orthorhombic MoTiN₂ in #59; r2SCAN; average volume per atom 9.7 A^3/atom
TbNiGe in Pnma; r2SCAN; average volume per atom 17.7 A^3/atom
Ge0.927C0.073 in Fd-3m, random alloy; r2SCAN; average volume per atom 21.1 A^3/atom
Sc5Pd2 in C2/c; r2SCAN; average volume per atom 21.8 A^3/atom
CuGaTeS in Cc; HSE06; average volume per atom 22.9 A^3/atom
orthorhombic dibarium stannate in #40; HSE06; average volume per atom 19.4 A^3/atom [lab value: Ba2SnO4 (I4/mmm): volume 16.17 Å³/atom (diffraction)]
TaNi4Zn5 in P4/mmm; r2SCAN; average volume per atom 12.4 A^3/atom
orthorhombic Zn₃Sr₂ in #63; r2SCAN; average volume per atom 27.6 A^3/atom
Hf2ZrTiN4 in P2/m; r2SCAN; average volume per atom 11.3 A^3/atom
monoclinic Li₂Se₂AsPS₂ in #6; PBEsol; average volume per atom 19.2 A^3/atom
Mg2CuInS4 in I-42m; vdW-DF; average volume per atom 23.8 A^3/atom
triclinic CuAs₂O₆ in #2, -2.4% [010] uniaxial strain; HSE06+D3; average volume per atom 14.0 A^3/atom
tetragonal CuUAs₂ in #129, ε_biax = +0.5% in the (001) plane; MACE-MPA-0 (machine-learned potential); average volume per atom 18.8 A^3/atom
K2Ni4TeSe3 in Amm2; SevenNet-0 (machine-learned potential) (remark: doubtful: it relaxed to a cell whose proportions differ from the given one's by over 8%); average volume per atom 22.3 A^3/atom
monoclinic AuPdZrYBa in #12; r2SCAN; average volume per atom 26.1 A^3/atom
MgPtGa in P63/mmc; PBEsol; average volume per atom 16.0 A^3/atom